Computed values

Calculations on shandite-type Ni3Sn2S2 [R-3m, no. 166] (-1.2% uniaxial strain along [0001]) with PBEsol yield an electrical resistivity at 300 K of 40.9 micro-ohm cm. In the lab, unstrained Ni3Sn2S2 (R-3m) shows a resistivity of 40 μΩ cm (polycrystal, 98% dense, 300 K, Linseis LSR3-800).
With PBEsol, we obtain for B4PN3 [Cm, no. 8] an orientationally averaged effective hole mass (harmonic average) of 0.339 m₀, a Hill shear modulus of 256.3 GPa, a VRH Young's modulus of 591.5 GPa, a highest Gamma-point phonon wavenumber of the calculated cell of 1080 cm^-1, a mixing enthalpy with respect to P63mc BN and P63mc BP of 471.0 meV/atom and a Poisson's ratio (Hill) of 0.154.
Calculations on BaHgSn [P63/mmc] with PBE yield a ρ of 7.24 g/cc, a formation energy with respect to competing phases of -32 meV/atom, a cohesion energy of 2.34 eV/atom and a N(EF) of 0.11 per eV per atom.
Calculations on Na2GeTeO6 [P-31c, no. 163] with HSE06 yield an enthalpy of formation of -1.55 eV/atom.
Calculations on BaSn3 [P63/mmc, no. 194] with PBEsol yield an electrical resistivity at 300 K of 31.4 micro-ohm cm. When it is measured, the resistivity is 200 μΩ cm (single crystal, 300 K, four-probe).
Calculations on KSrF3 [R3c, no. 161] with r²SCAN, for one domain at 0 K yield a magnitude of the longitudinal piezoelectric coefficient d33 along c of 6.1 pC/N.
With PBEsol, we obtain for fluorite-type AuGa2 a V/N of 18.7 Å³ per atom. Experimentally, it has a volume of 18.57 Å³/atom (diffraction).
Calculations on α-titanium (at 9 GPa) with PBEsol yield a frequency of the lowest Γ-point optical mode (negative values denote imaginary frequencies) of 121.0 cm^-1, a ρab (phonon-limited, 300 K) of 47.12 micro-ohm cm, a 300 K lattice-scattering resistivity along c of 43.36 micro-ohm cm, a λe-ph of 0.653 and an electron MFP at 300 K of 2.720 nm. In the lab, Ti (P63/mmc) at ambient pressure shows a resistivity of 45.35 μΩ cm (single crystal, in the basal plane, 273 K). In the lab, Ti (hcp, P63/mmc) at ambient pressure shows an electron–phonon coupling constant of 0.38. In the lab, Ti (hexagonal, P63/mmc) at ambient pressure shows a resistivity of 48 μΩ cm (single crystal, along c, 298 K).
With r²SCAN, we obtain for TaMn2 [P63/mmc, no. 194] (no spin) an enthalpy of formation of 0.07 eV/atom. In experiments on TaMn2 (C14 Laves, MgZn2-type, P63/mmc), the formation enthalpy is -43.51 kJ/mol (high-temperature direct synthesis calorimetry).
Calculations on Rb2NiS2 [Immm, no. 71] with r²SCAN+rVV10 yield a ρ of 4.01 g/cc, a formation energy with respect to competing phases of 3 meV/atom and a cohesion energy of 3.56 eV/atom.
Calculations on PbZrO3 (lead(II) zirconate) [R-3, no. 148] with r²SCAN yield an ω_max(Γ) without LO-TO splitting of 654 cm^-1, a Raman shift of the strongest line from 120 to 400 cm⁻¹ of 304 cm^-1, a differential Raman cross-section per unit volume of the most intense peak between 120 and 400 cm⁻¹ of 175.3 10⁻⁹ per cm and steradian, a differential Raman cross-section per unit volume summed over all non-LO lines between 120 and 400 cm⁻¹ of 249.5 10⁻⁹ per cm and steradian and an integrated intensity of the strongest Raman peak between 120 and 400 cm⁻¹ relative to the whole spectrum of 12 %.
With r²SCAN+rVV10, we obtain for calcite (calcium carbonate) an effective mass of electrons of 1.80 m₀.
With PET-OMat-S (machine-learned potential), we obtain for BeTe [F-43m] a V/N of 22.7 Å³ per atom.
Calculations on hexagonal dilithium peroxide with HSE06@PBE yield a calculated band-gap energy of 4.42 eV. As measured, LiO (P63/mmc) has an optical gap of 3.0 eV (powder, 295 K, UV/Vis diffuse reflectance).
Calculations on ordered Nb3In0.5Al0.5 [F4132, no. 210] with r²SCAN yield an enthalpy of formation of -0.15 eV/atom.
Calculations on LiBeBr3 [C2/m, no. 12] with r²SCAN+rVV10 yield a magnetic moment of 0.00 μ_B/atom.
Calculations on HfNiGe [F-43m, no. 216] (-2.4% biaxial strain in the (001) plane) with PET-OMat-S (machine-learned potential) yield a V/N of 16.1 Å³ per atom.
With r²SCAN+rVV10, we obtain for BaSiF6 (barium fluosilicate) [R-3, no. 148] a V/N of 12.6 Å³ per atom. In the lab, BaSiF6 (R-3m) shows a volume of 13.08 Å³/atom (diffraction).
With r²SCAN+U, we obtain for Ni2F5 [C2/c, no. 15] a calculated lowest direct bandgap of 0.59 eV.
With r²SCAN, we obtain for Sr3MgGe2O8 [C2/c, no. 15] (element: O) an average O 1s screening shift of 2.06 eV.
With r²SCAN, we obtain for Sr2CdWO6 [P21/c, no. 14] (temperature: 300) an off-diagonal share of the lattice thermal conductivity at 300 K from r2SCAN Boltzmann transport of 18 % and a fractional four-phonon contribution to the inverse lifetime of heat-carrying phonons at 300 K from Boltzmann transport theory at the r2SCAN level of 10 %.
Calculations on breithauptite (nickel monoantimonide) with PBEsol yield a length of lattice vector a of 3.915 Å, a lattice parameter c of 5.072 Å, a ρ of 8.900 g/cc, an avg. NN distance rNN of 2.564 Å, a shortest Sb nearest-neighbour distance of 2.592 Å and a longest Sb bond length in the first coordination shell of 2.592 Å. In experiments on it, a = 3.942, c = 5.155 Å (breithauptite, niccolite type, 298 K, X-ray diffraction) and the density is 8.23 g/cm³ (hexagonal).
With r²SCAN+rVV10, we obtain for KPb3BiO5 [P4/nmm, no. 129] a magnetic moment of 0.00 μ_B/atom.
With r²SCAN, we obtain for K2NiF4-type rubidium tetrachlorocadmate an ε∞ (r2SCAN) of 2.67.